[MACE-MPA-0 (machine-learned potential)] Mg2AgCa3 (P4/mmm): GH = 14.95 GPa, Young's modulus (Voigt–Reuss–Hill average) = 37.64 GPa, elastic tensor component C11 = 39.72 GPa, elastic tensor component C12 = 17.80 GPa, elastic tensor component C13 = 21.55 GPa, elastic tensor component C33 = 33.27 GPa
[LDA] Cd2HgS2Se (Imm2): GH = 16.98 GPa, Young's modulus (Voigt–Reuss–Hill average) = 46.84 GPa, Poisson's ratio from the Hill-averaged bulk and shear moduli = 0.380, speed of sound (longitudinal, polycrystalline) = 3.735 km s⁻¹, transverse elastic wave velocity in the polycrystal = 1.645 km s⁻¹
[MACE-MPA-0 (machine-learned potential)] HfIrSi (Pnma): GH = 95.73 GPa, Young's modulus (Voigt–Reuss–Hill average) = 250.3 GPa, Poisson's ratio from the Hill-averaged bulk and shear moduli = 0.307, speed of sound (longitudinal, polycrystalline) = 4.986 km s⁻¹, transverse elastic wave velocity in the polycrystal = 2.629 km s⁻¹, Debye temperature ΘD from the average sound velocity = 347.8 K [measured: Debye temperature = 323 K (orthorhombic Co2Si-type, ceramic, calorimetric, low-temperature heat capacity)]
[SevenNet-l3i5 (machine-learned potential)] AuMgCa2N (P4/mmm), in the unit cell of Ca2MgZnN: GH = 31.55 GPa, Young's modulus (Voigt–Reuss–Hill average) = 80.14 GPa, elastic tensor component C11 = 105.0 GPa, elastic tensor component C12 = 25.15 GPa, elastic tensor component C13 = 34.63 GPa, elastic tensor component C33 = 128.6 GPa
[SevenNet-0 (machine-learned potential)] HfZrTiN (Cm), 1 + 1 superlattice: GH = 35.13 GPa, Young's modulus (Voigt–Reuss–Hill average) = 96.09 GPa, ω_max(Γ) of the simulation cell = 520.9 1/cm, Poisson's ratio from the Hill-averaged bulk and shear moduli = 0.367, speed of sound (longitudinal, polycrystalline) = 4.520 km s⁻¹, transverse elastic wave velocity in the polycrystal = 2.069 km s⁻¹
[PET-OMat-S (machine-learned potential)] PdCa4 (Pm-3m): GH = 14.43 GPa, Young's modulus (Voigt–Reuss–Hill average) = 36.33 GPa, elastic tensor component C11 = 54.46 GPa, elastic tensor component C12 = 10.41 GPa, elastic tensor component C44 = 10.80 GPa, Poisson's ratio from the Hill-averaged bulk and shear moduli = 0.259
[PET-OMAD-S (machine-learned potential)] TiVRu2N2 (Imm2) (remark: doubtful: the cell is unstable against strain in DFT): GH = 114.0 GPa, Young's modulus (Voigt–Reuss–Hill average) = 295.6 GPa, Poisson's ratio from the Hill-averaged bulk and shear moduli = 0.296, speed of sound (longitudinal, polycrystalline) = 6.910 km s⁻¹, transverse elastic wave velocity in the polycrystal = 3.717 km s⁻¹, Debye temperature ΘD from the average sound velocity = 555.0 K